DFT results

| compound | space group | case | functional | remark | result | measured |
|---|---|---|---|---|---|---|
| VCu3 | P4/mmm, tetragonal | - | OFR2 | doubtful: it includes the strain energy of another functional's geometry | formation energy per atom 0.1 eV per atom | - |
| SnSO | P21212 | - | LDA | - | volume 18 A^3/atom | - |
| ordered Mg0.5Zn0.5O | I4_1/amd, tetragonal | -1.5% biaxial strain in the (001) plane | rigid-ion Morse (force field) | - | volume 9 A^3/atom | - |
| P6/mmm CoSn(10-10) on Cmc21 Ca3Ti2O7(100) | - | - | r2SCAN+rVV10 | this method failed a lab check: work of separation | ideal work of separation 1.01 J/m2 | - |
| FePd4Ag2 | R-3m, rhombohedral | - | r2SCAN | - | volume 15 A^3/atom | - |
| C18H8CuF4N2O4 | P-1 | - | r2SCAN+rVV10 | - | formation energy per atom -0.4 eV per atom | - |
| I4/mmm TaNi2(001)/R3m Sb2TeSe2(0001) | - | - | r2SCAN+rVV10 | this method failed a lab check: work of separation | ideal work of separation 1.82 J/m2 | - |
| PdRhTe6 | R-3 | - | r2SCAN+rVV10 | - | plasma frequency 3.93 eV; rms band velocity at the Fermi level 5.25 ×10⁵ m/s; ρλ 18.2 ×10⁻¹⁶ Ω m²; lowest plasma frequency ωp 3.50 eV; largest principal plasma frequency 4.68 eV; ρλ along the most favorable axis 13.5 ×10⁻¹⁶ Ω m² | - |
| W2Rh3Ir3 | P-6m2, hexagonal | - | r2SCAN | - | formation energy per atom -0.3 eV per atom | - |
| C14H10Cl4 | P21 | - | r2SCAN+rVV10 | - | calculated derivative of the smallest direct gap with respect to ln V 0.87 eV; B 10.3 GPa | - |
| Sc5SiTe4 | I4/m | (310) surface | r2SCAN+rVV10 | - | E_surf 0.7 J/m2 | - |
| LuFe6Ga6 | Immm, orthorhombic | - | r2SCAN | - | formation energy per atom -0.3 eV per atom | - |
| Au3Ga2 | Pnma | - | r2SCAN | - | volume 18 A^3/atom | - |
| AgCu2Br4 | I-4 | - | PBEsol | - | lowest optical phonon frequency at Γ (imaginary shown as negative) 39.15 1/cm | - |
| molybdenum diphosphide (MoP2) | C2/m, monoclinic | - | HSE06 | - | mean density of states in a window of roughly ±0.2 eV centred on EF 0.142 states/eV per atom | - |
| Sc2CoIn8 | P4/mmm, tetragonal | - | r2SCAN | - | lightness (L*) 84; a* -2; CIE 1976 b* coordinate 4; CIELAB chroma 4 | - |
| La6Ag5Ga | Immm | - | r2SCAN | - | σ_abs/V for a small spherical nanoparticle in water at λ = 400–700 nm 25 μm²/μm³; σ_abs/V for a small spherical nanoparticle in water at λ = 700–1350 nm 6.5 μm²/μm³ | - |
| HfZr2InB | P4/mmm, tetragonal | - | r2SCAN | - | single-crystal elastic constant C11 273 GPa; single-crystal elastic constant C12 45.5 GPa; single-crystal elastic constant C13 48.3 GPa; single-crystal elastic constant C33 281 GPa; single-crystal elastic constant C44 76.2 GPa; single-crystal elastic constant C66 69.5 GPa | - |
| CsBiMgSe3 | P2_1/m, monoclinic | - | r2SCAN+rVV10 | - | first-neighbor distance r(Mg–Se) 2.55 Å; first-neighbor distance r(Bi–Se) 2.76 Å; first-neighbor distance r(Cs–Se) 3.61 Å | - |
| UCu4Au | F-43m, cubic | - | r2SCAN | - | plasma frequency 1.43 eV; rms band velocity at the Fermi level 1.60 ×10⁵ m/s; ρλ 44.5 ×10⁻¹⁶ Ω m² | - |
| P-3m1 La2O3(0001) on R-3m YOF(0001) | - | - | r2SCAN+rVV10 with HSE06 band edges | - | band offset VBM(La2O3) − VBM(YOF) -0.31 eV; band offset CBM(La2O3) − CBM(YOF) -1.70 eV | - |
| La6YS8 | Fm-3m, cubic | - | r2SCAN+rVV10 | - | ε2 at 3 eV excluding the intraband (Drude) term 1.4; ε2 at 5 eV excluding the intraband (Drude) term 4.5 | - |
| Nb2WMo8 | C2/m, monoclinic | - | r2SCAN | - | σ_abs/V for a small spherical nanoparticle in water at λ = 400–700 nm 9.8 μm²/μm³; σ_abs/V for a small spherical nanoparticle in water at λ = 700–1350 nm 4.0 μm²/μm³ | - |
| Ca2InSbO6 | R3 | - | WC | - | calculated smallest direct gap 2.453 eV | Ca2InSbO6 (P21/c): band gap = 4.5 eV (powder, diffuse reflectance) |
| HfSe2 | R-3m | holes | r2SCAN + SOC | The undoped crystal's own electrons and holes change the coefficient by 10 μV/K or more up to 10¹⁸ per cm³ at 600 K and up to 10¹⁹ at 900 K, and the second set's often at heavier doping and lower temperature too. Those values hang on the gap, and on giving electrons and holes the same relaxation time. r2SCAN usually makes a gap too narrow. HSE06 gives these bands a gap of 0.83 eV | max. power factor/τ (Seebeck magnitude ≥ 100 μV/K, T = 300 K) 5.5 ×10¹⁰ W/(m K² s) | - |
| Ta2Rh5Al | Pbam, orthorhombic | - | r2SCAN | - | principal EFG component Vzz at the Ta site -3.91 ×10²¹ V/m²; EFG asymmetry (Ta) 0.49; unsigned quadrupole coupling constant (QCC) of Ta 300 MHz; highest NQR transition frequency for Ta 62.6 MHz; principal EFG component Vzz at the Al site 1.52 ×10²¹ V/m²; EFG asymmetry (Al) 0.25 | - |
| Zr5Ge3N | P63/mcm | (0001) surface, ending in Zr3Ge3 over Zr2N and, on the other side, ending in Zr2N over Zr3Ge3 | r2SCAN | - | mean specific surface energy 1.89 J/m2; directionally averaged mean tensile surface stress f 1.0 N/m | - |
| Bi2AlCrO6 | R3, rhombohedral | - | r2SCAN+U | - | electron effective mass in the ab plane 0.49 m₀; electron effective mass along the c axis 0.44 m₀ | - |
| ordered Cs2Te0.5Se0.5 | P4/mmm, tetragonal | - | PET-OMAD-S (machine-learned potential) | - | formation energy per atom -1.1 eV per atom | - |
| MnNb(PO4)2 | P2_1/m, monoclinic | - | r2SCAN+U | - | principal EFG component Vzz at the Mn site -8.82 ×10²¹ V/m²; EFG asymmetry (Mn) 0.57; unsigned quadrupole coupling constant (QCC) of Mn 70.4 MHz; highest NQR transition frequency for Mn 20.0 MHz; principal EFG component Vzz at the Nb site -12.7 ×10²¹ V/m²; EFG asymmetry (Nb) 0.19 | - |
| AgGaTeSe | Cc, monoclinic | silicon atom occupying a gallium lattice site (Si_Ga) | HSE06 | - | (+1/0) level relative to the valence band maximum 1.28 eV; (+1/0) level's depth below the conduction band minimum 0.01 eV | - |
| VCu4Au5 | P4/mmm, tetragonal | - | r2SCAN | - | first-neighbor distance r(Cu–Au) 2.67 Å; first-neighbor distance r(V–Au) 2.80 Å | - |